Simulation summary

Task: estimate the r²SCAN result for a (010)-oriented monoclinic Zr2CoS4 surface (#8) (film thickness 3.6 Å).
Answer: surface energy γ 0.72 J/m²

Q: What does rigid-ion Morse (force field) give for orthorhombic silica (#33) (remark: doubtful; without LO-TO splitting)?
A: The ω_max(Γ) is 1112 1/cm.
Experiment gives SiO2 (rutile (stishovite), P42/mnm) a highest zone-centre phonon of 967 cm⁻¹ (Raman scattering).

Task: estimate the r²SCAN result for a (100)-oriented cubic ordered GaSb0.125As0.875 surface (#216) (a half-occupied layer of Ga termination above SbAs3, from the bulk band edges).
Answer: E_vac − E_CBM 4.14 eV

Q: What does r2SCAN+rVV10 and r2SCAN give for K2ZnTe2 (Ibam)?
A: The electron Fröhlich coupling constant is 2.48, the electron polaron binding energy is 51 meV, the Fröhlich polaron coupling constant for holes is 2.73 and the hole polaron binding energy is 57 meV.

Q: What does r²SCAN give for monoclinic CaP2N4 (#9) (at T = 600 K)?
A: The frequency at which the normalised accumulated lattice thermal conductivity reaches 50% is 100 1/cm and the frequency at which the normalised accumulated lattice thermal conductivity reaches 90% is 619 1/cm.

Task: estimate the r²SCAN result for orthorhombic ruthenium diboride.
Answer: magnetization M 0.00 μ_B/atom

Task: estimate the r2SCAN+rVV10 result for hexagonal Y6CrTe2 (#189).
Answer: atomic volume 27.8 Å3/atom

Q: What does r2SCAN+rVV10 give for orthorhombic CBTSe (#40)?
A: The formation energy relative to the convex hull is 4 meV atom⁻¹, the atomisation energy per atom is 3.97 eV per atom, the crystallographic density D_x is 5.56 g/cc and the E_form (SOC) is -0.868 eV per atom.
Measurements on BaCu2SnSe4 (Ama2) find a density of 5.501 g/cm³ (orthorhombic, X-ray density).

Q: What does r²SCAN give for melilite-type Y2Be2GeO7?
A: The per-atom electron population of the occupied O(2p) states is 5.0 and the occupied O 2p band center relative to the valence band maximum is -2.07 eV.

Q: What does r2SCAN+rVV10 give for the (210) surface of rock-salt PbTe (Fm-3m) (ending in half a plane of PbTe over PbTe)?
A: The outward shift δz of outer Pb atoms with respect to mid-slab is -0.20 Å and the outward shift δz of outer Te atoms with respect to mid-slab is 0.01 Å.

Task: estimate the r²SCAN result for tetragonal MgFe3Al2Si2N8 (#81).
Answer: K_0 195 GPa

Task: estimate the r²SCAN result for orthorhombic Ba2Pt8Ge (#38).
Answer: per-atom electron population of the occupied Ba(5p) states 6.0, E_F-referenced center of mass of the occupied Ba 5p partial DOS -12.58 eV, per-atom electron population of the occupied Pt(5d) states 9.1, E_F-referenced center of mass of the occupied Pt 5d partial DOS -2.86 eV, per-atom electron population of the occupied Ge(4s) states 1.5 and E_F-referenced center of mass of the occupied Ge 4s partial DOS -9.29 eV

Q: What does LDA give for orthorhombic C2H10N2Se5 (#18) (remark: doubtful: it includes the strain energy of another functional's geometry)?
A: The heat of formation is -0.13 eV per atom.

Task: estimate the GGA-PBEsol result for orthorhombic GdY2Ag3In3 (#38).
Answer: heat of formation -0.49 eV per atom

Q: What does GW (G0W0 from r2SCAN) give for tetragonal ordered Cd0.75Zn0.25Te (#121)?
A: The computed smallest direct gap is 2.01 eV, the quasiparticle residue at the top of the valence band is 0.78, the QP weight at the CBM is 0.80, the computed E_gap with SO coupling is 1.75 eV and the computed minimum vertical band gap in the presence of SOC is 1.75 eV.

Q: What does r2SCAN+rVV10 shifted to the HSE06 gap give for triclinic iridium diselenide (#2)?
A: The static index of refraction (electronic only) is 3.77, the clamped-ion dielectric permittivity ε(∞) is 14.2, the 589 nm refractive index is 4.40, the double refraction at long wavelengths is 0.729, the optical birefringence at 589 nm is 1.779 and the threshold energy for direct absorption of 1 per micrometer is 1.07 eV.